First-principles data

[HSE06] ordered Mg0.75Zn0.25O (P-43m), aluminum substitutional on magnesium (remark: further charges may be stable): (+/0) charge transition level above the VBM = 4.33 eV, (+/0) charge transition level below the CBM = 0.12 eV
[r2SCAN+rVV10] C12H8O2S (P21): electron DOS effective mass = 11 m0, effective conduction band density of states (300 K) = 9e+20 cm⁻³, energy separation between the two lowest conduction bands = 0.00 eV, mh = 3.7 m0, hole density-of-states effective mass = 5.6 m0, VB effective density of states at 300 K = 3.3e+20 cm⁻³
[r²SCAN] lanthanum nickel silicide LaNi2Si2 (I4/mmm): atomic volume = 16.3 Å^3/atom
[r2SCAN+rVV10] rubidium lithium aluminum antimonide Rb2LiAlSb2 (Ibam): ΔE_hull = 0.0 meV per atom, cohesive energy Ec = 2.75 eV atom⁻¹, calculated density = 3.91 g/cc, formation energy per atom including spin-orbit coupling = -0.648 eV atom⁻¹
[r²SCAN] rubidium sodium gold fluoride Rb2NaAuF6 (I4/m): atomic volume = 16.8 Å^3/atom
[r2SCAN with HSE06 band edges] V2O5 (Cc), V vacancy, site 4a at 0 0.13 0: ZPL (e⁻ capture at q = +3) = 1.56 eV, dFC (electron capture, initial charge state +3) = 0.83 eV, classical electron capture barrier for charge state +3 = 0.16 eV, PL peak position for radiative electron capture by the +3 charge state = 0.74 eV
[r²SCAN] CaGe2O5 (P-1), -1.5% biaxial strain in the (001) plane: atomic volume = 11.2 Å^3/atom [expt.: unstrained CaGe2O5 (P-1): volume = 11.35 Å³/atom (diffraction)]
[PET-MAD-S 1.6+D3(BJ) (machine-learned potential)] ordered AgSn0.5Ge0.5Br3 (R3), -3% uniaxial strain along [0001]: atomic volume = 30.6 Å^3/atom
[r²SCAN] lanthanum ytterbium osmium silicide LaYbOs2Si2 (P4mm): atomic volume = 20.5 Å^3/atom
[r²SCAN] europium palladium copper phosphide EuPdCuP2 (I-4m2): Cu quadrupolar coupling magnitude = 1.66 MHz, highest nuclear quadrupole resonance frequency of copper = 0.828 MHz, EFG tensor eigenvalue Vzz for P = 7.50 ×10²¹ V/m², EFG asymmetry parameter η at the P site = 0.05
[r2SCAN shifted to the HSE06 gap] AuInS2 (P2/c): long-wavelength refractive index = 2.74, clamped-ion dielectric permittivity ε(∞) = 7.50, refractive index n (λ = 589 nm) = 3.05, long-wavelength birefringence = 0.304, double refraction for 589 nm light = 0.370, E_onset (direct absorption, α = 1/μm) = 2.04 eV
[PBEsol + SOC] CaMg2Au (Cmcm): resistivity temperature coefficient α at 300 K = 0.36 % per K, ρ(77 K) = 2.6 μΩ-cm, 8 nm wire resistivity at 300 K along the best of three axes = 24 μΩ-cm, current-weighted electron mean free path at 300 K = 12 nm, Drude momentum relaxation time at 300 K = 18 fs, κe (Wiedemann–Franz, 300 K) = 47 W/mK
[HSE06] ZnNi4O5 (C2/m), (010) surface, ending in ZnNi4O5 over ZnNi4O5, from the bulk band edges: surface ionization energy = 5.98 eV
[HISS] La-Y-Pt compound LaYPt2 (Amm2), +1.6% biaxial strain in the (001) plane: calculated energy band gap = 0.00 eV
[r2SCAN with HSE06 band edges] AlN (P42/mnm), Al vacancy: luminescence band width at 300 K for capture of an electron by the defect with charge -2 = 0.58 eV
[SevenNet-0 (machine-learned potential)] InSeO3Cl (P21/m): enthalpy of formation = -1.13 eV atom⁻¹